formula  space group  case  functional  result  observed
CsNaC8Bi4Se2  C2/m  -  r²SCAN+rVV10  formation energy -0.2 eV per atom  -
Ni3Ti-type HfPt3  -  -  r²SCAN  volume 16 Å³ per atom  volume = 15.83 Å³/atom (diffraction)
NaLuRuH6  F-43m  applied [110]–[001] shear of +2.25%  PBEsol  lowest optical phonon at the zone centre (negative if imaginary) 137.9 cm⁻¹; mean electronic relative permittivity 5.625; long-wavelength refractive index (mean over directions) 2.372  -
WIrNi4  F-43m  -  PBEsol  volume 12 Å³ per atom  -
NaCr5C9Se8  C2/m  -  LDA  shear modulus 36 GPa; Young's modulus 88 GPa  -
BaAgNiF6  C2  -  r²SCAN  largest spin moment on one atom 1.356 μB  -
Mg2Al7  P-31m  -  r²SCAN  absorption of a small sphere in water (400 to 700 nm) 3.7 μm²/μm³; absorption of a small sphere in water (700 to 1350 nm) 0.95 μm²/μm³  -
CaZrPb2O6  F-43m  same cell size and shape as CaTiPb2O6  revM11  onset of strong absorption (10 per μm) 10.32 eV; reflectance at 589 nm 8.487 %; refractive index at 589 nm 1.822; extinction coefficient at 589 nm 0.000; refractive index at 193 nm 1.965; extinction coefficient at 193 nm 0.000  -